DFT results

Ba₂ZnTeO₆ in Fm3̄m (at 600 K) was studied in DFT (r2SCAN), where its cubic forces at classical thermal displacements percent of harmonic equals 22, its four phonon percent of heat carrying phonons scattering equals 20 and its tunnelling percent of conductivity equals 16.
Within hybrid DFT (HSE06), C on O's site in amorphous In2O3 (mean over sites) (remark: this method missed its lab check; a learned potential made the glass; only 3 of 6 sites gave a value) is found to have a vertical level above valence band (charge 0 to +1) of 1.33 eV, a vertical level below conduction band (charge 0 to +1) of 0.74 eV, a vertical level above valence band (charge -1 to 0) of 1.15 eV and a vertical level below conduction band (charge -1 to 0) of 0.99 eV.
Within r²SCAN+rVV10, Ba₆As₂O in P2₁/c is found to have a nearest neighbours (Ba–O) of 2.70 Å and a nearest neighbours (Ba–As) of 3.28 Å.
Within r²SCAN + spin-orbit coupling, conduction electrons in BiAlO₃ in R3m is found to have a Seebeck coefficient at 600 K (doping 1e+18 per cm³) of -563 μV/K, a Seebeck coefficient at 600 K (doping 1e+19 per cm³) of -366 μV/K, a Seebeck coefficient at 600 K (doping 1e+20 per cm³) of -178 μV/K and a Seebeck coefficient at 600 K (doping 1e+21 per cm³) of -53 μV/K.
Experimentally, Rb0.5Li0.5Br (Cmcm) has a volume of 31.56 Å³/atom (diffraction). ordered Rb₀.₅Li₀.₅Br in Immm was studied in WC, where its volume equals 31.0 Å³ per atom.
Within HSE06, as a correction to r²SCAN, the (001) surface of TlCdI3 in Pnma is found to have a surface electron affinity by HSE06 of 3.37 eV and a surface ionisation energy by HSE06 at the most stable face of 6.38 eV.
Within DFT (r2SCAN), Zn₃BeSe₄ in I4̄2m is found to have a mean electron mass of 0.17 electron masses.
Within MS-B86bl, YAg₂GaS₄ in I4̄ is found to have an energy of formation of -0.79 eV per atom.
Within r²SCAN+D3(BJ), CsTiO₆Br in P312 is found to have a static permittivity of 10.7.
AlNbO₄ in C2/c was studied in DFT-PBEsol, where its volume equals 9.6 Å³ per atom.
BeCdSi₂As₄ in I4̄ was studied in DFT (r2SCAN), where its largest longitudinal e equals 0.11 C/m², its largest longitudinal d equals 1.0 pC/N, its largest shear d equals 2.6 pC/N, its size of hydrostatic d equals 0.0 pC/N, its largest longitudinal g equals 8.8 mV m/N and its largest thickness coupling k2 equals 0.1 %.
Within DFT (r2SCAN), Ag and Ga on each other's sites in Ag2Ga2SeS3 in C2 (charge: 0) is found to have an energy to exchange two nearby atoms of 1.62 eV.
Within r²SCAN+rVV10, C8H6BrNS2 in P21 is found to have a shear modulus of 4.9 GPa, a Young's modulus of 12.9 GPa, a Poisson ratio of 0.33, a density of 1.98 g/cm³, a hydrostatic bulk modulus of 12.2 GPa and a universal anisotropy index of 3.6.
Within r²SCAN+U, K₂WCl₂F₄ in C2/m is found to have a net moment of 0.00 μB per atom.
amorphous As35Sb12Te53 was studied in r²SCAN with HSE06's shift (remark: a learned potential made the glass), where its refractive index at 1550 nm equals 4.580.
Within r²SCAN+rVV10, C₈F₈ in I4₁/a is found to have a mean Bader charge (C) of 0.67 e and a mean Bader charge (F) of -0.67 e.
Within r²SCAN+rVV10, Ag₂F(011̄1) grown on SmSI(0001) (remark: this method failed a lab check: work of separation) is found to have a work of separation of 0.36 J/m².
Within r²SCAN+rVV10, CuScSb2S5 in Cmc21 is found to have an elastic constant (C11) of 118 GPa, an elastic constant (C12) of 17.5 GPa, an elastic constant (C13) of 32.2 GPa, an elastic constant (C22) of 29.1 GPa, an elastic constant (C23) of 18.7 GPa and an elastic constant (C33) of 66.5 GPa.
CsNaGa₂H₈ in R3̄ was studied in DFT (r2SCAN), where its electron density of states mass equals 1.6 m_e, its effective density of conduction states at 300 K equals 5.3e+19 per cm³, its distance to the next conduction band equals 0.62 eV, its hole mass equals 3.2 m_e, its hole density of states mass equals 8.1 m_e and its effective density of valence states at 300 K equals 5.8e+20 per cm³.
A neutral Si-on-Ni antisite in Hf2TiNi4Si4 in Immm (33-atom cell) was studied in OFR2, where its density of states within about 0.4 eV of the Fermi level equals 0.465 states/eV per atom.
Within DFT (r2SCAN), ZrAs2O7 in Pnnm is found to have an electron mass (along b) of 0.50 m_e, an electron mass (along a) of 0.50 m_e and an electron mass (along c) of 0.61 m_e.
GeNb(PO₄)₃ in R3c was studied in DFT (r2SCAN), where its hole mass (in the ab plane) equals 2.8 m_e and its hole mass (along c) equals 5.7 m_e.
Within r²SCAN+rVV10, BaAg₂Cl₆ in Immm is found to have an absorption of a small sphere in water (400 to 700 nm) of 18 μm²/μm³ and an absorption of a small sphere in water (700 to 1350 nm) of 22 μm²/μm³.
Within Boltzmann equation in r²SCAN, with Be's mass set to 24.3, Be₂InSbN₄ in Pmn2₁ (temperature: 300, mass of: Be, mass: 24.3) is found to have a share of the lattice thermal conductivity that is tunnelling between modes at 300 K by the Boltzmann equation in r2SCAN, with one element's mass changed of 2.75 %, a share of the heat-carrying phonons' scattering that is by four-phonon collisions at 300 K by the Boltzmann equation in r2SCAN, with one element's mass changed of 4.5 %, a free path beyond which half of the heat is carried at 300 K by the Boltzmann equation in r2SCAN, with one element's mass changed of 79.9 nm, a lattice thermal conductivity along a at 300 K by the Boltzmann equation in r2SCAN, with one element's mass changed of 8.13 W/(m K), a lattice thermal conductivity along b at 300 K by the Boltzmann equation in r2SCAN, with one element's mass changed of 7.52 W/(m K) and a lattice thermal conductivity along c at 300 K by the Boltzmann equation in r2SCAN, with one element's mass changed of 10.30 W/(m K).